First-principles data

r2SCAN+rVV10 run on BaFe2Se3 (Pmc21, orthorhombic) (remark: without LO-TO splitting) finished: highest Γ-point phonon frequency = 299 cm^-1; vs measured: BaFe2Se3 (Pnma): highest zone-centre phonon 296.5 cm⁻¹ (single crystal, 20 K, polarised Raman scattering)
r2SCAN+rVV10 run on GeS5Sr4 (I4, tetragonal) (remark: has imaginary modes; without LO-TO splitting) finished: highest Γ-point phonon frequency = 273 cm^-1
PBEsol+U run on Sr3ZnIrO6 (C2/c) (remark: without LO-TO splitting) finished: highest Γ-point phonon frequency = 655 cm^-1
PBEsol run on Ba3Si5 (P-62m, hexagonal) (remark: without LO-TO splitting) finished: highest Γ-point phonon frequency = 432 cm^-1
r2SCAN run on IKO3 (R3, rhombohedral) (remark: has imaginary modes; without LO-TO splitting) finished: highest Γ-point phonon frequency = 797 cm^-1
MACE-MPA-0 (machine-learned potential) run on Y5HfN6 (C2/m) (remark: without LO-TO splitting) finished: highest Γ-point phonon frequency = 557 cm^-1
PBEsol run on Al5NP3Sb (R3m, rhombohedral) (remark: without LO-TO splitting) finished: highest Γ-point phonon frequency = 656 cm^-1
r2SCAN+U run on CoIn2O6Sn (R3, rhombohedral) (remark: without LO-TO splitting) finished: highest Γ-point phonon frequency = 631 cm^-1
r2SCAN run on GaInMgO4 (R3m, rhombohedral) (remark: without LO-TO splitting) finished: highest Γ-point phonon frequency = 672 cm^-1
HSE06 run on Rh2ZnAl (P4/mmm) (remark: without LO-TO splitting) finished: highest Γ-point phonon frequency = 350 cm^-1
r2SCAN+U run on CuNb2O6 (Pbcn, orthorhombic) (remark: without LO-TO splitting) finished: highest Γ-point phonon frequency = 908 cm^-1
r2SCAN run on Al2Pt5Y (I4/mmm, tetragonal) (remark: without LO-TO splitting) finished: highest Γ-point phonon frequency = 353 cm^-1
r2SCAN+rVV10 run on InAlSe3 (Cmc21) (remark: without LO-TO splitting) finished: highest Γ-point phonon frequency = 399 cm^-1
PBEsol run on AgBaPSe4 (I-4, tetragonal) (remark: doubtful: it relaxed to a cell whose proportions differ from the given one's by over 8%; without LO-TO splitting) finished: highest Γ-point phonon frequency = 410 cm^-1
r2SCAN+U run on BiNiB3O7 (Aem2) (remark: without LO-TO splitting) finished: highest Γ-point phonon frequency = 1129 cm^-1
r2SCAN+rVV10 run on Ge2La6MgSe14 (P3, trigonal) (remark: without LO-TO splitting) finished: highest Γ-point phonon frequency = 305 cm^-1
r2SCAN run on N2ScY (P4/mmm, tetragonal) (remark: has imaginary modes; without LO-TO splitting) finished: highest Γ-point phonon frequency = 535 cm^-1
r2SCAN+U+rVV10 run on Cu2HfO3 (Pmmn) (remark: without LO-TO splitting) finished: highest Γ-point phonon frequency = 703 cm^-1
r2SCAN run on Pr2SiO4Te (Pbcm) (remark: without LO-TO splitting) finished: highest Γ-point phonon frequency = 937 cm^-1
HSE06 run on AuLiO2Te2Y2 (P-4m2, tetragonal), +1.6% uniaxial strain along [100] (remark: without LO-TO splitting) finished: highest Γ-point phonon frequency = 471 cm^-1
r2SCAN+U+rVV10 run on O8S2V (C2/m, monoclinic) (remark: without LO-TO splitting) finished: highest Γ-point phonon frequency = 1365 cm^-1
r2SCAN+rVV10 run on BaSr2CaS4 (P2/m) (remark: without LO-TO splitting) finished: highest Γ-point phonon frequency = 270 cm^-1
HSE06 run on Ca2GaIrRuSi (Pmm2, orthorhombic), +2.25% shear strain between [010] and [100] (remark: without LO-TO splitting) finished: highest Γ-point phonon frequency = 369 cm^-1
PBE+U run on O4VYb (I41/amd, tetragonal) (remark: without LO-TO splitting) finished: highest Γ-point phonon frequency = 866 cm^-1; vs measured: highest zone-centre phonon 901 cm⁻¹ (Raman)